Simulation summary

| crystal | space group | system | measured | method | remark | result |
|---|---|---|---|---|---|---|
| YLa₃Cs₄S₈ | R-3m | - | - | r²SCAN+rVV10 shifted to the HSE06 gap | - | threshold energy for direct absorption of 1 per micrometer 3.42 eV; calculated absorption onset energy minus bandgap 0.19 eV; threshold energy for direct absorption of 10 per micrometer 3.70 eV; linear absorption coefficient (direct transitions, 589 nm) 0.00 per μm; theoretical maximum power conversion efficiency of a 0.5 μm thick solar cell from direct absorption 1.6 % |
| InAlSSe₂ | Cc | - | - | WC | doubtful: it includes the strain energy of another functional's geometry | alloy formation enthalpy from the Cc parent compounds Al₂SSe₂ and In₂SSe₂ 3.568 meV per atom |
| IrMgB | P6₂22 | - | - | r2SCAN meta-GGA | - | intensity reflection coefficient at 450 nm 47 %; intensity reflection coefficient at 550 nm 48 %; intensity reflection coefficient at 633 nm 46 %; intensity reflection coefficient at 650 nm 45 % |
| Ir₂BiO₆ | P-31m | - | - | r2SCAN meta-GGA | - | magnitude of the O quadrupole coupling constant 5.07 MHz; position of the highest-frequency peak in the oxygen NQR spectrum 1.51 MHz |
| HgMg₂LiF₈ | Cmmm | - | - | r²SCAN shifted to the HSE06 gap | - | RI at 589 nm (along a) 2.86; refractive index at 589 nm for light polarized along b 1.61; refractive index along the c axis at 589 nm 2.48 |
| TaGeAs | P4/nmm | - | - | SCAN | doubtful: it includes the strain energy of another functional's geometry | ΔH_f -0.36 eV atom⁻¹ |
| C15 TiCo2 | Fd-3m | - | - | r2SCAN meta-GGA | - | total magnetic moment per atom 0.69 μB per atom |
| rhombohedral NdAlO₃(10-11) grown on rhombohedral CdCl₂(0001) | - | - | - | r²SCAN+rVV10 with HSE06 band edges | 4f levels left out | VBO (NdAlO₃ − CdCl₂) 1.84 eV; CBO (NdAlO₃ − CdCl₂) 2.65 eV |
| hexagonal C(0001) grown on tetragonal Bi₂O₂Se(112) | - | - | - | r²SCAN+rVV10 | - | shortest interatomic distance across the interface 3.29 angstrom; dipole potential step across the interface -0.37 eV |
| ZnCaSi | P6₃/mmc | - | - | r²SCAN+SOC | The undoped crystal's own electrons and holes change the coefficient by 10 μV/K or more up to 10²⁰ per cm³ at 300 K, up to 10²⁰ at 600 K and up to 10²⁰ at 900 K, and the second set's often at heavier doping and lower temperature too. Those values, of which some even have their sign reversed, hang on the overlap, and on giving electrons and holes the same relaxation time. r2SCAN can close a real gap. HSE06 gives these bands no gap | equilibrium electron-hole pair density of the undoped crystal at 300 K 2.9e+20 cm^-3; equilibrium electron-hole pair density of the undoped crystal at 600 K 3.4e+20 cm^-3; equilibrium electron-hole pair density of the undoped crystal at 900 K 4.2e+20 cm^-3 |
| PdNi₄La | Cmmm | - | - | r2SCAN meta-GGA | metallic, and in good metals electrons carry most of the heat | bulk modulus divided by modulus of rigidity 2.39; longitudinal sound velocity v_L 5.01 km s⁻¹; shear wave velocity 2.60 km s⁻¹; mean acoustic wave velocity 2.91 km s⁻¹; θ_Debye 352 K; minimum phonon thermal conductivity 0.94 W m⁻¹ K⁻¹ |
| Ga₇As₆Sb | I-4m2 | neutral Ga monovacancy (site 4 of 4), 28-atom cell, chemical potentials of the pure elements | - | DFT (PBEsol) | - | energy of formation 3.29 eV |
| H₈N₂ClF | F-43m | under an applied pressure of 5 GPa | - | WC | - | electron effective mass m* 0.43 m_e |
| Ti₃Y₄O₁₂ | P-1 | - | - | r2SCAN meta-GGA | - | elastic constant C45 5.2 GPa; elastic constant C46 8.2 GPa; elastic constant C56 -0.7 GPa |
| BaLaNiO4 | I4mm | - | BaLaNiO4 (tetragonal K2NiF4 type, I4/mmm): Debye temperature = 327 K (ceramic, calorimetric, low-temperature specific heat below 16 K) | r²SCAN+U | metallic, and in good metals electrons carry most of the heat | bulk modulus divided by modulus of rigidity 2.04; longitudinal sound velocity v_L 5.69 km s⁻¹; shear wave velocity 3.10 km s⁻¹; mean acoustic wave velocity 3.46 km s⁻¹; θ_Debye 428 K; minimum phonon thermal conductivity 1.1 W m⁻¹ K⁻¹ |
| Sn₄AlGaNa₂ | P2₁ | temperature: 900, bands: hse06, carriers: electrons, doping: 19 | - | strained cells' levels (r²SCAN, without spin-orbit coupling) | - | electron DP constant 0.9 eV |
| BiCoF6 | P-1 | - | - | r²SCAN+U shifted to the HSE06 gap | - | refractive index for 589 nm light polarised at an angle of 50° to the a-axis 1.74; refractive index at 589 nm at 29° to the c axis 1.78; refractive index for 589 nm light polarised at an angle of 54° to the a-axis 1.82 |
| CrMnNa₂Se₄ | P2/m | - | - | r2SCAN meta-GGA | - | ΔH_f -1.05 eV atom⁻¹ |
| Co₂NbAs₃ | Pmn2₁ | - | - | r²SCAN+rVV10 | - | mean atomic volume 14.6 Å³ per atom |
| LiHI | Immm | - | - | r²SCAN+rVV10 | - | energy above the convex hull 35 meV per atom; cohesive energy 2.68 eV atom⁻¹; crystallographic density D_x 2.87 g/cc; ΔH_f (incl. SOC) -0.867 eV atom⁻¹ |
| FeLaGe₃ | I4mm | - | - | r2SCAN meta-GGA | - | minimum Fe–Ge interatomic distance 2.31 angstrom; minimum La–Ge interatomic distance 3.18 angstrom |
| Co₂YLa₃ | C2/m | - | - | r2SCAN meta-GGA | - | density of states at the Fermi energy 0.95 per eV per atom |
| BeCu on Si(111) | - | - | - | r2SCAN meta-GGA | - | interfacial energy 0.79 J/m^2 |
| ZrInCuSe₃ | P2₁/m | - | - | r2SCAN meta-GGA | - | crystallographic density D_x 5.718 g/cc; ⟨d_NN⟩ 2.652 angstrom; unit-cell parameter a 8.728 angstrom; lattice parameter b 3.862 angstrom; c 9.295 angstrom; β (conventional cell) 110.1 deg |
| CoOCl | Pmmn | - | - | r²SCAN+U+rVV10 | - | ΔH_f -0.93 eV atom⁻¹ |
| thortveitite (Sc2Si2O7) | C2/m | Cl on O's site, site 2c at 0 0 0.5 | - | r²SCAN with HSE06 band edges | - | (+/0) donor level above the valence band 5.51 eV; (+/0) donor level below the conduction band 0.88 eV |
| Cs₃As₂ | C2/c | - | - | r²SCAN+rVV10 | - | As 4s contribution to N(E_F) in states per eV per As atom 0.001; As 4p contribution to N(E_F) in states per eV per As atom 0.98 |
| cubic ZnS(110) grown on cubic InSb(110) | - | - | - | r²SCAN+rVV10 with HSE06 band edges | - | VBO (ZnS − InSb) -1.52 eV; CBO (ZnS − InSb) 1.80 eV |
| La₄SI₅ | C2/m | - | - | r²SCAN+rVV10 | - | principal component of the electric field gradient at the sulfur site 1.50 ×10²¹ V/m²; S-site field-gradient asymmetry parameter 0.48; magnitude of the S quadrupole coupling constant 2.52 MHz; position of the highest-frequency peak in the sulfur NQR spectrum 1.31 MHz |
| ZnMo | P2₁/m | - | - | r²SCAN+rVV10 | doubtful: it includes the strain energy of another functional's geometry | ΔH_f 0.05 eV atom⁻¹ |
| BAsO₃ | P2₁/c | - | - | r²SCAN+rVV10 and r²SCAN | - | electron Fröhlich coupling constant 2.22; electron-polaron binding energy E_b 179 meV; electron effective mass including polaronic renormalisation 1.8 m_e; Fröhlich polaron coupling constant for holes 3.72; polaronic binding energy of a hole 302 meV; hole-polaron mass m_pol 7.3 m_e |
| ZnRb₆Cl₈ | R-3 | - | - | r²SCAN+rVV10 | - | m_n* parallel to the (001) plane 0.59 m_e; electron mass parallel to the c-axis 0.53 m_e |